Q: What does r2SCAN with HSE06 band edges give for Ca on the Co site (Ca<sub>Co</sub>) in CaFe2O4-type CaCo<sub>2</sub>O<sub>4</sub> (4c site (0.06, 0.25, 0.39)) (remark: further charges may be stable)?
A: The (0/-1) defect level above the top of the valence band is 0.41 eV and the (0/-1) defect level below the bottom of the conduction band is 3.15 eV.

Task: estimate the r2SCAN shifted to the HSE06 gap + spin-orbit coupling result for PaOSBr [R3m].
Answer: calculated absorption threshold measured from the band-gap energy 0.22 eV, direct optical absorption onset E<sub>onset</sub> at 10 μm⁻¹ 2.71 eV, linear absorption coefficient (direct transitions, 589 nm) 0.00 per μm and limiting efficiency of a 0.5-micrometre-thick solar cell based on the direct absorption spectrum 12.1 %

Q: What does r2SCAN+rVV10 give for neptunium(III) bromide (NpBr<sub>3</sub>) [Cmcm]?
A: The net magnetization is 0.00 Bohr magnetons per atom.

Task: estimate the r²SCAN result for HfLa<sub>2</sub>O<sub>5</sub> [Pnma].
Answer: formation energy -3.77 eV atom⁻¹

Q: What does r²SCAN give for CuRh<sub>2</sub>W [Pmmn]?
A: The C<sub>abs</sub>/V of a small sphere in water (400–700 nm) is 7.8 μm²/μm³ and the C<sub>abs</sub>/V of a small sphere in water (700–1350 nm) is 3.6 μm²/μm³.

Task: estimate the r²SCAN result for MgAg7Al4 [P-3m1].
Answer: colour parameter L* 83, color coordinate a* 0.00, CIE b* -2 and CIELAB chroma C* 2

Task: estimate the r²SCAN result for Rh2Ir [Immm].
Answer: real relative permittivity (n² − k²) at 633 nm -36 and dielectric loss factor ε″ at 633 nm wavelength 39

Task: estimate the r²SCAN result for Al<sub>2</sub>Mn [Pnma].
Answer: net magnetization 0.00 Bohr magnetons per atom

Q: What does r2SCAN+rVV10 give for Ge<sub>5</sub>SeTe<sub>4</sub> [I4/mmm] (remark: has imaginary modes; without LO-TO splitting)?
A: The top zone-centre optical mode is 159 cm^-1.

Task: estimate the r²SCAN result for ThAl2 [I41/amd].
Answer: bulk elastic modulus 93 GPa

Q: What does HSE06 give for NiSiZr [Pnma]?
A: The calculated band gap is 0.00 eV.

Q: What does WC give for Ir<sub>4</sub>LaY [F-43m] (remark: doubtful: the average over energy may be far from the value at the Fermi level itself, and can even change the other way)?
A: The electronic DOS in a window of about ±0.2 eV centered on the Fermi energy is 0.643 states/eV per atom.

Task: estimate the r2SCAN + spin-orbit coupling result for holes in Sn3O4 [Pbam] (remark: The undoped crystal's own electrons and holes change the coefficient by 10 μV/K or more up to 10¹⁸ per cm³ at 900 K, and the second set's often at heavier doping and lower temperature too. Those values hang on the gap, and on giving electrons and holes the same relaxation time. r2SCAN usually makes a gap too narrow. HSE06 gives these bands a gap of 1.77 eV).
Answer: max. power factor/τ (T = 300 K) 8.0 ×10¹⁰ W/(m K² s), max. power factor/τ (T = 600 K) 19 ×10¹⁰ W/(m K² s) and max. power factor/τ (T = 900 K) 26 ×10¹⁰ W/(m K² s)

Q: What does r2SCAN+U give for Ba<sub>2</sub>Cu<sub>3</sub>O<sub>6</sub>Sm [P4/mmm] (remark: 4f levels left out)?
A: The calculated minimum vertical gap between the valence and conduction bands is 1.38 eV.

Q: What does r²SCAN give for monoclinic Nd3Si2S8I [#15] (at 600 K)?
A: The 50% thermal conductivity accumulation frequency is 33 cm^-1 and the 90% thermal conductivity accumulation frequency is 154 cm^-1.

Q: What does r2SCAN with HSE06 band edges give for a Zr dopant on a La site (Zr<sub>La</sub>) in orthorhombic perovskite LaO<sub>3</sub>Tm (remark: 4f levels left out)?
A: The (+1/0) defect level above the top of the valence band is 4.94 eV, the (+1/0) defect level below the bottom of the conduction band is 1.51 eV, the (-2/-3) defect level above the top of the valence band is 5.72 eV and the (-2/-3) defect level below the bottom of the conduction band is 0.72 eV.

Q: What does r²SCAN give for Ta2V2C3 [C2/m]?
A: The mass per unit volume is 10.51 g cm⁻³, the E<sub>hull</sub> (compound itself excluded from the hull) is 2 meV atom⁻¹, the atomisation energy per atom is 7.55 eV atom⁻¹ and the DOS(E<sub>F</sub>) is 0.50 per eV per atom.

Task: estimate the r2SCAN+U result for wurtzite MnO [P63mc].
Answer: formation energy relative to the convex hull 0.0 meV atom⁻¹ and mass per unit volume 4.43 g cm⁻³
In experiments on MnO (Fm-3m), the density is 5440 kg/m³, or 5.44 g/cm³ (293 K).

Task: estimate the MACE-MPA-0 (machine-learned potential) result for As<sub>2</sub>Na<sub>4</sub>Sr [R-3m].
Answer: lowest optical phonon frequency at Γ (imaginary shown as negative) 75.06 cm^-1

Q: What does r²SCAN give for the (110) surface of W6Ag [C2/m] (8.1 Å film)?
A: The average distance from each atom to its closest neighbor is 2.553 Å, the distance between the top and bottom atomic planes of the slab is 7.104 Å and the smallest interatomic separation is 2.460 Å.

Q: What does r2SCAN+rVV10 give for Se<sub>3</sub>SnSr [Pnma] (calculated at 600 K)?
A: The median mean free path (MFP) of heat-conducting phonons is 5.6 nm, the median velocity of the phonons responsible for heat conduction is 1.9 km/s and the median phonon lifetime (heat-carrying modes) is 2.8 ps.

Q: What does r2SCAN+rVV10 give for Al<sub>2</sub>MgSeTe<sub>3</sub> [P1] (calculated at 300 K)?
A: The phonon frequency at 50% of cumulative κ<sub>lat</sub> (grain size 100 nm) is 45 cm^-1 and the phonon frequency at 90% of cumulative κ<sub>lat</sub> (grain size 100 nm) is 92 cm^-1.

Q: What does r²SCAN give for CaMgCuAl [C2/m]?
A: The Drude plasma frequency is 4.78 eV, the RMS Fermi velocity is 5.64 ×10⁵ m/s, the ρ<sub>0λ</sub> product is 12.9 ×10⁻¹⁶ Ω m², the ω<sub>p</sub>,min is 3.86 eV, the maximum Drude plasma frequency is 5.81 eV and the best-axis ρλ is 9.06 ×10⁻¹⁶ Ω m².

Q: What does BLYP give for rock-salt CaTe [Fm-3m]?
A: The volume per atom is 34.3 Å³ per atom.
As measured, CaTe (Fm-3m) has a volume of 31.93 Å³/atom (diffraction).

Task: estimate the r2SCAN+rVV10 result for C<sub>4</sub>H<sub>12</sub>Cl<sub>2</sub>CuN<sub>20</sub> [P4nc].
Answer: hole effective mass along [001] 0.52 m_e

Task: estimate the HSE06 result for the C–vacancy complex (C<sub>B</sub>–V<sub>B</sub>) in hexagonal boron nitride.
Answer: M<sub>tot</sub> (q = 0) 2 μ_B, M<sub>tot</sub> (q = -1) 1 μ_B and M<sub>tot</sub> (q = -2) 0 μ_B

Task: estimate the r2SCAN+U result for copper(II) oxide (CuO) [C2/c].
Answer: E<sub>hull</sub> (compound itself excluded from the hull) 46 meV atom⁻¹

Q: What does r2SCAN and r2SCAN+rVV10 give for Al<sub>2</sub>SrTe<sub>4</sub> [I422]?
A: The optical permittivity ε<sub>opt</sub> is 6.60, the ionic dielectric constant is 4.32, the refractive index (RI) is 2.57, the optical birefringence is 0.283, the below-bandgap Fresnel reflectance is 0.193 and the α<sub>el</sub> is 35.9 Å³ per formula unit.

Q: What does r2SCAN+rVV10 give for AcBi<sub>2</sub>KLi<sub>2</sub> [P-3m1]?
A: The V<sub>zz</sub>(K) is -0.85 ×10²¹ V/m², the asymmetry parameter of the electric field gradient at K is 0.00, the K quadrupolar coupling constant C<sub>Q</sub> (absolute value) is 1.24 MHz, the highest-frequency K NQR line is 0.619 MHz, the V<sub>zz</sub>(Li) is 0.20 ×10²¹ V/m² and the asymmetry parameter of the electric field gradient at Li is 0.00.

Q: What does r²SCAN give for In7B6Se6 [R-3]?
A: The bulk elastic modulus is 9 GPa.

Q: What does HSE06 give for neutral Ge on the Te site (Ge<sub>Te</sub>) (site 1 of 2) in GaGe<sub>3</sub>Te<sub>4</sub>Y<sub>8</sub> [R-3m] (32-atom host supercell)?
A: The electronic DOS in a window of about ±0.4 eV centered on the Fermi energy is 0.338 states/eV per atom.

Q: What does r²SCAN give for LaRe<sub>2</sub>Si<sub>2</sub> [Imma]?
A: The La 5d orbital occupancy per atom is 2.3, the centre of gravity of the occupied La 5d states with respect to the Fermi energy is -2.63 eV, the La 4f orbital occupancy per atom is 0.2, the centre of gravity of the occupied La 4f states with respect to the Fermi energy is -1.82 eV, the Re 5d orbital occupancy per atom is 5.9 and the centre of gravity of the occupied Re 5d states with respect to the Fermi energy is -2.99 eV.